Mg2Ni3Zn (R-3m) / r²SCAN / incompressibility: 122 GPa
Pb₄CdSTe₄ (R3̄m), -0.8% equibiaxial strain in (0001) / r²SCAN / strain energy: 0.878 meV/atom / direction-averaged in-plane stress σ_ip (positive for tension): -0.559 GPa
C28H14F10N4 (P-1) / r2SCAN+rVV10 / electron effective mass at 17° from [11̄1]: 2.3 m_e / m_e* at 28° from a: 5.5 m_e / electron effective mass at 18° from [111]: 14 m_e
LuNiGa2 (Cmcm) / r²SCAN / incompressibility: 112 GPa
Sr3MgBr8 (C222) / r2SCAN+rVV10 / ⟨q_Bader⟩(Sr): 1.59 e / ⟨q_Bader⟩(Mg): 1.72 e / ⟨q_Bader⟩(Br): -0.81 e
Al₂SiO₄F₂ (Pnma) / r²SCAN / ΔE_f: -3.4 eV/atom; vs measured: formation enthalpy -3084 kJ/mol (topaz, powder, 298.15 K, oxide-melt solution calorimetry with ancillary data)
P212121 BaSiO3(001) on Pc Ag2ZnSiO4(010) / r2SCAN+rVV10 with HSE06 band edges / valence band discontinuity ΔE_v (positive if higher in the film): -0.96 eV / conduction band discontinuity ΔE_c (positive if higher in the film): 3.32 eV
Zn₀.₅₆₂₅Cd₀.₄₃₇₅S₀.₆₂₅Te₀.₃₇₅/HgMgS (Hg content 56.25%) heterojunction, (001) orientation, at the in-plane lattice constant of Zn₀.₄₃₇₅Mg₀.₅₆₂₅Se / HSE06 with spin–orbit coupling / conduction band discontinuity ΔE_c (positive if higher in the second layer): -0.674 eV / valence band discontinuity ΔE_v (positive if higher in the first layer): 0.887 eV / calculated band gap E_g of the first layer: 1.58 eV / calculated band gap E_g of the second layer: 1.79 eV
n = 2 Ruddlesden–Popper Sr₃Ti₂O₇, interstitial H / DD-RSH-CAM / (-1/+1) CTL above the VBM: 4.06 eV / (-1/+1) CTL below the CBM: 0.60 eV
TiNi2In5 (I4/mmm) / r²SCAN / density of states at the Fermi energy: 0.35 per eV per atom
Nb₅Fe₄Si₄ (I4/m) / r²SCAN / free-carrier plasma frequency: 1.88 eV / RMS Fermi velocity: 2.07 ×10⁵ m/s / product of resistivity and mean free path: 30.8 ×10⁻¹⁶ Ω m² / lowest free-carrier plasma energy: 1.85 eV / ω_p,max: 1.93 eV / resistivity × MFP along the best axis: 29.9 ×10⁻¹⁶ Ω m²
ordered CuAlSe₀.₅S₁.₅ (C2), interstitial H, optimal growth conditions for forming the defect / r2SCAN with HSE06 band edges (remark: further charges may be stable) / defect formation energy with E_F halfway between the VBM and CBM: 1.80 eV
La₂CrC₂ (C2/m) / r²SCAN / V_zz(Cr): 11.6 ×10²¹ V/m² / (V_xx − V_yy)/V_zz at the Cr site: 0.95 / abs(C_Q) for Cr: 42.2 MHz / highest pure quadrupole resonance frequency of chromium: 24.1 MHz
TaW4Cr4 (I4/mmm), at 6 GPa / HSE06 / atomic volume: 14 A^3/atom
NiAuZn₃ (P2₁/m) / r²SCAN / σ_abs/V for a small spherical nanoparticle in water at λ = 400–700 nm: 14 μm²/μm³ / σ_abs/V for a small spherical nanoparticle in water at λ = 700–1350 nm: 4.2 μm²/μm³
VIr2Zn (P4/mmm), (110) surface, 9.9 Å film / PBEsol / surface formation energy: 2.7 J/m^2
DyNiIn₂ (Cmcm) / r²SCAN / real part of the dielectric function at 633 nm: -0.37 / absorptive part ε_2 of the complex permittivity for 633 nm light: 19
PtHf₂S₅ (C2/m) / r2SCAN+rVV10 / ΔE_f: -1.4 eV/atom
CaAgSb (Pnma), electron carriers / r2SCAN with spin–orbit coupling (remark: The undoped crystal's own electrons and holes change the coefficient by 10 μV/K or more up to 10¹⁹ per cm³ at 300 K, up to 10¹⁹ at 600 K and up to 10²⁰ at 900 K, and the second set's often at heavier doping and lower temperature too. Those values, of which some even have their sign reversed, hang on the gap, and on giving electrons and holes the same relaxation time. r2SCAN usually makes a gap too narrow. HSE06 gives these bands a gap of 0.33 eV) / 300 K Seebeck coefficient when doped to 1e+19 carriers per cubic centimeter: -284 μV/K / 300 K Seebeck coefficient when doped to 1e+20 carriers per cubic centimeter: -128 μV/K / 300 K Seebeck coefficient when doped to 1e+21 carriers per cubic centimeter: -39 μV/K
LiTl2VCl5 (Cmc21) / r2SCAN+U+rVV10 / closest Li–Cl contact distance: 2.27 Å / closest V–Cl contact distance: 2.48 Å / closest Tl–Cl contact distance: 3.05 Å
Ba₃CrN₃ (P6₃/m) / r²SCAN / spectral reflectance R(λ) at 450 nm: 21 % / spectral reflectance R(λ) at 550 nm: 27 % / spectral reflectance R(λ) at 633 nm: 23 % / spectral reflectance R(λ) at 650 nm: 23 %
lanthanum vanadite (Imma) / PBEsol / DOS near E_F (about ±0.2 eV): 0.748 states/eV per atom / shear modulus (VRH average): 43.98 GPa / VRH Young's modulus: 122.4 GPa / maximum site-projected spin moment: 1.087 Bohr magnetons / Hill-averaged Poisson ratio: 0.392 / longitudinal wave speed c_L in a polycrystal: 6.001 km s⁻¹; vs measured: LaVO3 (phase not stated): ordered moment 1.31 μB (for V, 4.2 K)
TiPtSSe3 (Pm), -0.75% biaxial strain in the (100) plane / r2SCAN+D3(BJ) / cell parameter a: 5.929 Å / unit cell dimension b: 3.556 Å / lattice parameter c: 5.911 Å / ρ: 6.821 g cm⁻³ / mean nearest-neighbor separation: 2.419 Å / shortest Ti nearest-neighbour distance: 2.290 Å
Pr₃Co₁₁B₄ (P6/mmm) / r²SCAN / energy above the hull (EAH): 90 meV/atom / ρ: 8.32 g cm⁻³ / net magnetic moment excluding 4f moments: 9.7 μB per formula unit